## CuMn2(PO4)3 in P-1
r²SCAN+U results
bulk modulus: 83 GPa

## Cu1 Hf1 Mg1 Zr1 in #99
r2SCAN meta-GGA results
bulk modulus: 81 GPa

## Sc2 Se1 Tl1 in #160
PET-MAD-S 1.6 (machine-learned potential) results
bulk modulus: 71 GPa

## As2 Ga1 Ni5 in #71
r2SCAN meta-GGA results
bulk modulus: 171 GPa

## N5 Ti4 in #87
r2SCAN meta-GGA results
bulk modulus: 237 GPa

## AgCuI2 in I-42d
r²SCAN+rVV10 results
bulk modulus: 39 GPa

## orthorhombic strontium bismuth titanate
r2SCAN meta-GGA results
bulk modulus: 88 GPa

## manganese aluminum oxide spinel
r²SCAN+D4 results
bulk modulus: 204 GPa
observed: bulk modulus 200 GPa (single crystal, Brillouin scattering)

## Ba2 Nb4 O9 Ta1 in #123
r2SCAN meta-GGA results
bulk modulus: 194 GPa

## Ga1 Rh1 Ti6 in #38
r2SCAN meta-GGA results
bulk modulus: 129 GPa

## Ag2 Ba2 Sc2 Se1 Te5 in #38
DFT (PBEsol) results
bulk modulus: 45 GPa

## Ca3 Mg1 in #123
r2SCAN meta-GGA results
bulk modulus: 21 GPa

## Au1 Pd1 Zn6 in #123
r2SCAN meta-GGA results
bulk modulus: 125 GPa

## Sr2TiO4 in Pbam
DFT (PBEsol) results
bulk modulus: 122 GPa

## spinel ZnIn2O4 in Fd-3m
r2SCAN meta-GGA results
bulk modulus: 157 GPa

## BaAlF5 in P212121
r2SCAN meta-GGA results
bulk modulus: 46 GPa

## NiPt3 in R-3m
r2SCAN meta-GGA results
bulk modulus: 244 GPa

## Ca5 Si3 in #140
r2SCAN meta-GGA results
bulk modulus: 43 GPa

## Al1 B4 Ta1 in #191
DFT (PBEsol) results
bulk modulus: 230 GPa

## Hg1 Ni2 Sc3 in #123
r2SCAN meta-GGA results
bulk modulus: 104 GPa

## Al3 La4 Si1 in #25
r2SCAN meta-GGA results
bulk modulus: 49 GPa

## Ti₂AlC MAX phase in #194
B3LYP results
bulk modulus: 140 GPa
observed: bulk modulus 144 GPa (polycrystal, ultrasonic speeds of sound)

## Sc2MnAgC in P4/mmm
MACE-MPA-0 (machine-learned potential) results
bulk modulus: 74 GPa

## tetragonal tantalum oxyphosphate
r²SCAN+rVV10 results
bulk modulus: 82 GPa

## orthorhombic bismuth chromite
r²SCAN+U results
bulk modulus: 191 GPa

## SmPdHg in P-62m
r²SCAN+rVV10 results
bulk modulus: 99 GPa

## C₅H₆N₆S₄ in #2
r²SCAN+rVV10 results
bulk modulus: 16 GPa

## Mo3 Nb1 in #131
PET-MAD-S 1.6 (machine-learned potential) results
bulk modulus: 197 GPa

## AgAlCl4 in I-4
r²SCAN+rVV10 results
bulk modulus: 13 GPa

## Ag1 Cd1 Y2 in #225
PET-OMAD-S (machine-learned potential) results
bulk modulus: 63 GPa

## Fe5 Ir1 in #65
DFT (PBEsol) results
bulk modulus: 206 GPa

## germanium monosulfide (GeS) in #63
r²SCAN+D4 results
bulk modulus: 26 GPa
observed: GeS (alpha-SnS type, Pnma): bulk modulus 40.7 GPa